Computed values

Sc23SnSe24S24 (P-1) by DFT (r2SCAN) → net magnetization 0.00 μB/atom
IrF6 (iridium fluoride) (Pnma, No. 62) by r2SCAN+rVV10 → largest local spin moment inside an integration sphere 1.21 μ_B, energy difference E_non-AM − EAM between the most stable non-altermagnetic and altermagnetic orders -2.9 meV per magnetic atom
intermetallic RhAgZn6 (Pmm2, No. 25) by DFT (r2SCAN) → g(EF) 0.27 per eV per atom
YMgRhIr (F-43m) by DFT (r2SCAN) → g(EF) 0.46 per eV per atom
CuAlTeS (Cc, No. 9) by r2SCAN + spin-orbit coupling → equilibrium electron-hole pair density of the undoped crystal at 900 K 1.2e+15 cm^-3
Ba12V4O19 (barium vanadium oxide) (C2/m, No. 12), (001)-oriented surface, a half-occupied layer of Ba2O termination above Ba by DFT (r2SCAN) → electron work function 1.76 eV
CaMg2Al2N4 (Cm) by DFT (r2SCAN) → elastic stiffness C46 6.5 GPa
HT-LiCoO2 by HSE06+D3 → cell volume per atom 7.6 Å3/atom; vs measured: volume = 8.04 Å³/atom (298 K, diffraction)
intermetallic Mg2PdGa6 (C2/m, No. 12) by DFT (r2SCAN) → interband contribution to ε2 at 0.5 eV 89, interband contribution to ε2 at 0.75 eV 75, interband contribution to ε2 at 1 eV 51, interband contribution to ε2 at 1.25 eV 49, interband contribution to ε2 at 1.5 eV 42, interband contribution to ε2 at 2 eV 29
wurtzite BeO (P6_3mc, No. 186), (H_i–v_Be) defect complex by DFT (r2SCAN) → metastable (-2/-3) defect level above the top of the valence band 5.74 eV
RhPt3B (Immm) by DFT (r2SCAN) → Vzz at the Rh nucleus 2.08 ×10²¹ V/m², Vzz at the B nucleus 0.58 ×10²¹ V/m², ηQ(B) 0.61, magnitude of the B quadrupole coupling constant 0.571 MHz, highest B NQR frequency 0.302 MHz
Ta2Pt2SiGe (Pmn2_1, No. 31) by DFT (PBEsol) → density of states within about 0.4 eV of the Fermi energy 0.540 states/eV per atom, excess enthalpy over a mechanical mixture of Pnma TaPtSi and Pnma TaPtGe 1.913 meV atom⁻¹